{"formula": "LiIn2Ir (Fm-3m, 16 atoms per cell, diffraction)", "source": "lab-measured", "unit cell volume [Å³]": 270.1}
{"formula": "Bi3Se4 (R-3m, hexagonal axes, Z = 3, diffraction)", "source": "lab-measured", "unit cell volume [Å³]": 623.1}
{"formula": "Ba2Mn3Se6O18 (P21/c, Z = 2, diffraction)", "source": "lab-measured", "unit cell volume [Å³]": 873}
{"formula": "Cs2AgBiBr6 (cubic double perovskite, Fm-3m, Z = 4, powder X-ray diffraction)", "source": "lab-measured", "unit cell volume [Å³]": 1424}
{"formula": "MnH11C5NO6 (Cc, 96 atoms per cell, diffraction)", "source": "lab-measured", "unit cell volume [Å³]": 911.6}
{"formula": "LiB3O5 (Pna21, 36 atoms per cell, 298 K, diffraction)", "source": "lab-measured", "unit cell volume [Å³]": 326.3}
{"formula": "Nb4AlC3 (P63/mmc, Z = 2)", "source": "lab-measured", "unit cell volume [Å³]": 204.6}
{"formula": "TiO2 (anatase, I41/amd, Z = 4)", "source": "lab-measured", "unit cell volume [Å³]": 136.9}
{"formula": "BaSe (rock-salt, Fm-3m, 8 atoms per cell)", "source": "lab-measured", "unit cell volume [Å³]": 290.1}
{"formula": "Cs2Co3S4 (Ibam, 36 atoms per cell, diffraction)", "source": "lab-measured", "unit cell volume [Å³]": 890.4}
{"formula": "Mn (α-Mn, I-43m, 58 atoms per cell)", "source": "lab-measured", "unit cell volume [Å³]": 707.8}
{"formula": "PrH22C4O10Cl3 (P-1, 80 atoms per cell, 293 K, diffraction)", "source": "lab-measured", "unit cell volume [Å³]": 776.3}